Computed values

| Formula | Space group | System | Method | Remark | Result | observed |
|---|---|---|---|---|---|---|
| NiBiAs | P2₁/c, no. 14 | - | DFT-HSE06 | - | calculated E_gap 0.00 eV | - |
| GdC₂ | I4/mmm, no. 139 | - | HSE06+D3 | - | volume 13.9 Å3/atom | - |
| SbF₃ | Ama2, no. 40 | 2 GPa | PET-OMAD-S+D3(BJ) (machine-learned potential) | doubtful: it relaxed to a cell whose proportions differ from the given one's by over 8% | volume 13.9 Å3/atom | SbF3 (Ama2) at ambient pressure: volume 16.76 Å³/atom (diffraction) |
| Sr₄Cu₂O₇ | C2/m, no. 12 | - | r2SCAN+U | - | K_0 108 GPa | - |
| Sc₂TiNbGe₂ | P4̄m2, no. 115 | - | DFT-r2SCAN | - | density of states N(E) averaged over approximately E_F ± 0.2 eV 0.725 states/eV per atom | - |
| Ca₃As₄ | Fdd2, no. 43 | - | r2SCAN+rVV10 | - | conduction-band effective mass 0.36 m₀ | - |
| TlCu₂TaTe₄ | C2, no. 5 | temperature: 600, bands: hse06, carriers: holes, doping: 19 | AMSET (r2SCAN's bands fitted to HSE06's, with spin-orbit coupling) | - | thermoelectric power from AMSET for 10¹⁹ holes/cm³ at 600 K 413 μV K⁻¹; AMSET-calculated p-type power factor maximized over carrier concentration at 600 K 20.0 μW/(cm K²); maximum p-type power factor along the best axis at 600 K from AMSET 31.3 μW/(cm K²); ratio of the maximum p-type power factor along the best axis to the worst-axis power factor at the same carrier concentration (AMSET, 600 K) 3.1; p-type zT_max at 600 K for an assumed κ_lat 0.72 | - |
| löllingite-type RuAs₂ | - | - | LAK | - | volume 17.6 Å3/atom | volume 16.61 Å³/atom (diffraction) |
| GeTe2 | I-42d | (103) surface | DFT-r2SCAN | - | γ_surf 0.28 J m⁻² | - |
| Hf₂TaPd | P4/mmm, no. 123 | - | DFT-r2SCAN | - | number of electrons in occupied 5d states per Hf atom 3.0; mean energy of the filled hafnium 5d states measured from the Fermi level -2.13 eV; number of electrons in occupied 5d states per Ta atom 4.0; mean energy of the filled tantalum 5d states measured from the Fermi level -1.75 eV; number of electrons in occupied 4d states per Pd atom 9.2; mean energy of the filled palladium 4d states measured from the Fermi level -3.97 eV | - |
| fluorite-type PtIn₂ | - | +4.5% shear deformation between [110] and [001] | SevenNet-l3i5 (machine-learned potential) | - | lowest zone-centre optic mode frequency (negative when imaginary) 107.7 cm⁻¹ | - |
| Zn₃Cd₃S₅Se | P1, no. 1 | - | DFT-PBEsol | - | directional harmonic mean hole mass ⟨1/m_h*⟩⁻¹ 0.350 m₀ | - |
| Ni₂CuZn₃ | P4/mmm, no. 123 | - | DFT-r2SCAN | - | minimum nickel–zinc bond distance d_min 2.48 angstrom; minimum copper–zinc bond distance d_min 2.57 angstrom | - |
| Ba₂AuF₆ | Cmce, no. 64 | - | DFT-r2SCAN | - | spin splitting between the valence band edges 1.43 eV; CBM offset between the two spin channels 1.68 eV | - |
| Rb₂KCrF₆ | Fm3̄m, no. 225 | - | r2SCAN+U | - | conduction-band effective mass 5.20 m₀ | - |
| Sc₂Pt₉Bi | P4/mmm, no. 123 | - | DFT-r2SCAN | - | absorptive part of the interband relative permittivity at 0.5 eV 28; absorptive part of the interband relative permittivity at 0.75 eV 41; absorptive part of the interband relative permittivity at 1 eV 45; absorptive part of the interband relative permittivity at 1.25 eV 38; absorptive part of the interband relative permittivity at 1.5 eV 32; absorptive part of the interband relative permittivity at 2 eV 33 | - |
| La₄IrSi₃ | Pmm2, no. 25 | - | DFT-r2SCAN | - | average QTAIM atomic volume of La 24.8 Å³; average QTAIM atomic volume of Ir 30.0 Å³; average QTAIM atomic volume of Si 25.3 Å³ | - |
| LaZn₂AsN | Cmcm, no. 63 | - | DFT-r2SCAN | - | CIELAB lightness L* 68; redness (a*) 3; CIE 1976 b* coordinate 0.00; chroma C* 3 | - |
| Sr₄NiTaO₈ | Cmmm, no. 65 | - | r2SCAN+U | - | number of electrons in occupied 3d states per Ni atom 8.0; occupied Ni 3d band center relative to the valence band maximum -3.57 eV; number of electrons in occupied 5d states per Ta atom 2.4; occupied Ta 5d band center relative to the valence band maximum -4.40 eV; number of electrons in occupied 2p states per O atom 5.2; occupied O 2p band center relative to the valence band maximum -2.62 eV | - |
| In₅As₃Sb₂ | R3m, no. 160 | - | DFT-r2SCAN | doubtful | κ_L along the c axis at 300 K 10.16 W/m-K | - |
| SrAu₂MgGe | Imm2, no. 44 | - | PET-MAD-S 1.6 (machine-learned potential) | - | K_0 66 GPa | - |
| Hf₁₅SiO₃₂ | P1, no. 1 | - | DFT-r2SCAN | - | shear modulus G 90.9 GPa; modulus of elasticity in tension 236 GPa; transverse contraction ratio 0.30; density ρ 9.74 g/cm³; hydrostatic bulk modulus 191 GPa; universal anisotropy index A^U 0.46 | - |
| CaIn₂Te₄ | I4/m, no. 87 | - | DFT-HSE06 | without LO-TO splitting | ω_max(Γ) 194 cm⁻¹ | - |
| Sn2Hg2STe2Se | Pm | - | rVV10 | - | lowest zone-centre optic mode frequency (negative when imaginary) 16.88 cm⁻¹ | - |
| CsLiSeO4 | P31c | - | DFT-r2SCAN | - | Cs phonon band center 64 cm⁻¹; Li phonon band center 385 cm⁻¹; Se phonon band center 333 cm⁻¹; O phonon band center 422 cm⁻¹ | - |
| cubic Al(111) deposited on rhombohedral InF₃(011̄2), fit 2 | - | - | r2SCAN+rVV10 with HSE06 band edges | this method failed a lab check: a barrier's change between two metals on one substrate | n-SBH 0.400 eV; p-SBH 6.04 eV | - |
| Gd2Zr2O7 | C2/m | - | DFT-r2SCAN | - | highest spin moment in any atom-centred sphere 6.84 Bohr magnetons | - |
| FePt₂ (001) | I4/mmm, no. 139 | 22.6 Å thick layer | DFT-HSE06 | - | work function φ 5.12 eV | - |
| Ag6Au5Sn | Immm | - | DFT-r2SCAN | - | average QTAIM atomic volume of Ag 16.3 Å³; average QTAIM atomic volume of Au 19.6 Å³; average QTAIM atomic volume of Sn 18.6 Å³ | - |
| FeTiO₃ | P1, no. 1 | - | r2SCAN+U | - | average QTAIM atomic volume of Fe 9.4 Å³; average QTAIM atomic volume of Ti 6.9 Å³; average QTAIM atomic volume of O 12.2 Å³ | - |
| Ag₃PS₄ | Pmn2₁, no. 31 | electron transport | r2SCAN + spin-orbit coupling | - | highest power factor normalised by the relaxation time at 300 K 2.0 ×10¹⁰ W/(m K² s); highest power factor normalised by the relaxation time at 600 K 5.4 ×10¹⁰ W/(m K² s); highest power factor normalised by the relaxation time at 900 K 11 ×10¹⁰ W/(m K² s) | - |
| Mg₃Te₂Se | Cc, no. 9 | self-trapped electron polaron | r2SCAN+rVV10 | no self-trapped carrier was found | energy gain of the trapped state over the delocalized state 0.00 eV | - |